Task: estimate the DFT-r2SCAN result for MgIn2SnN4 (#121) (in the MgGa2SnN4 lattice) (remark: without LO-TO splitting).
Answer: highest zone-center phonon 758 cm⁻¹

Q: What does DFT-r2SCAN give for Nb3Pd (Pm-3n) (on the lattice of V3Pd) (remark: without LO-TO splitting)?
A: The highest zone-center phonon is 342 cm⁻¹.

Task: estimate the DFT-r2SCAN result for Mg2PN3 (#36) (uniaxial [001] strain of +0.5%) (remark: without LO-TO splitting).
Answer: highest zone-center phonon 1003 cm⁻¹

Task: estimate the SevenNet-0+D3(BJ) (machine-learned potential) result for BaRhAsO6 (#149) (in the BaRhSbO6 lattice) (remark: without LO-TO splitting).
Answer: highest zone-center phonon 606 cm⁻¹

Task: estimate the PET-MAD-S 1.6 (machine-learned potential) result for BaCaS2 (#166) (biaxially strained by +0.8% in the (0001) plane) (remark: without LO-TO splitting).
Answer: highest zone-center phonon 250 cm⁻¹

Task: estimate the SevenNet-l3i5 (machine-learned potential) result for Ca2SeF2 (#164) (remark: without LO-TO splitting).
Answer: highest zone-center phonon 296 cm⁻¹

Task: estimate the DFT-PBEsol result for Ir2Ag5 (#12) (remark: without LO-TO splitting).
Answer: highest zone-center phonon 200 cm⁻¹

Q: What does DFT-r2SCAN give for CaAu (#63) (remark: without LO-TO splitting)?
A: The highest zone-center phonon is 192 cm⁻¹.

Q: What does DFT-r2SCAN give for WO3 (#57) (remark: has imaginary modes; without LO-TO splitting)?
A: The highest zone-center phonon is 1055 cm⁻¹.

Q: What does MACE-MPA-0 (machine-learned potential) give for CaScCu2Si2 (#164) (in the CaScCu2Ge2 lattice) (remark: without LO-TO splitting)?
A: The highest zone-center phonon is 261 cm⁻¹.

Task: estimate the DFT-HSE06 result for LaAg2Al2 (I4/mmm) (-1.5% biaxial strain in the (110) plane) (remark: without LO-TO splitting).
Answer: highest zone-center phonon 352 cm⁻¹

Task: estimate the DFT-r2SCAN result for Cu2ZrP2 (#164) (uniaxial [0001] strain of +1.5%) (remark: without LO-TO splitting).
Answer: highest zone-center phonon 343 cm⁻¹

Q: What does PET-OMAD-S (machine-learned potential) give for Ta8Hg (#139) (remark: without LO-TO splitting)?
A: The highest zone-center phonon is 162 cm⁻¹.

Q: What does DFT-r2SCAN give for AuRhF6 (#148) (remark: without LO-TO splitting)?
A: The highest zone-center phonon is 525 cm⁻¹.

Q: What does DFT-PBEsol give for Na2Cu2CaBi2 (#166) (remark: without LO-TO splitting)?
A: The highest zone-center phonon is 191 cm⁻¹.

Q: What does r2SCAN+U+rVV10 give for jokokuite (MnSO4·5H2O) (remark: without LO-TO splitting)?
A: The highest zone-center phonon is 3709 cm⁻¹.

Task: estimate the r2SCAN+rVV10 result for TaOF3 (#63) (remark: without LO-TO splitting).
Answer: highest zone-center phonon 993 cm⁻¹

Task: estimate the optB88-vdW result for 3R-CuFeO2 (remark: without LO-TO splitting).
Answer: highest zone-center phonon 664 cm⁻¹
When CuFeO2 (R-3m) is measured, the highest zone-centre phonon is 692 cm⁻¹ (delafossite 3R rhombohedral, single crystal, 300 K, polarized micro-Raman).

Q: What does DFT-r2SCAN give for HfTi3Si2C6 (P3m1) (+1.5% biaxial strain in the (0001) plane, other dimensions held) (remark: without LO-TO splitting)?
A: The highest zone-center phonon is 794 cm⁻¹.

Q: What does PET-OMAD-S+D3(BJ) (machine-learned potential) give for InGaAlAs3 (C2221) (remark: without LO-TO splitting)?
A: The highest zone-center phonon is 360 cm⁻¹.

Q: What does DFT-PBEsol give for BaMgPH (P63mc) (-3% biaxial strain in the (0001) plane, other dimensions held) (remark: without LO-TO splitting)?
A: The highest zone-center phonon is 1184 cm⁻¹.

Q: What does DFT-r2SCAN give for Sn5SSe2Te2 (#160) (remark: doubtful: this method may have relaxed the cell to another structure than the given one; without LO-TO splitting)?
A: The highest zone-center phonon is 199 cm⁻¹.

Q: What does DFT-r2SCAN give for post-perovskite CaPtO3 (remark: without LO-TO splitting)?
A: The highest zone-center phonon is 671 cm⁻¹.

Q: What does PBEsol+U give for SnV3O8 (P1) (remark: without LO-TO splitting)?
A: The highest zone-center phonon is 765 cm⁻¹.

Task: estimate the DFT-r2SCAN result for Rh2MnAl (Fm-3m) (remark: without LO-TO splitting).
Answer: highest zone-center phonon 303 cm⁻¹

Q: What does DFT-r2SCAN give for CuIn2PS2 (I-4m2) (remark: without LO-TO splitting)?
A: The highest zone-center phonon is 333 cm⁻¹.

Q: What does DFT-r2SCAN give for Cu3TaTeSe2S (Cm) (remark: without LO-TO splitting)?
A: The highest zone-center phonon is 403 cm⁻¹.

Q: What does PBEsol+U give for NiRhTeO6 (#102) (remark: without LO-TO splitting)?
A: The highest zone-center phonon is 729 cm⁻¹.

Task: estimate the DFT-r2SCAN result for VO (#166) (remark: without LO-TO splitting).
Answer: highest zone-center phonon 457 cm⁻¹

Task: estimate the DFT-r2SCAN result for CuHg2InS4 (Pmn21) (remark: without LO-TO splitting).
Answer: highest zone-center phonon 315 cm⁻¹

Task: estimate the DFT-r2SCAN result for Pb5Si3 (#8) (in the Sn5Si3 lattice) (remark: without LO-TO splitting).
Answer: highest zone-center phonon 346 cm⁻¹

Q: What does DFT-r2SCAN give for RhPt3 (#221) (remark: without LO-TO splitting)?
A: The highest zone-center phonon is 204 cm⁻¹.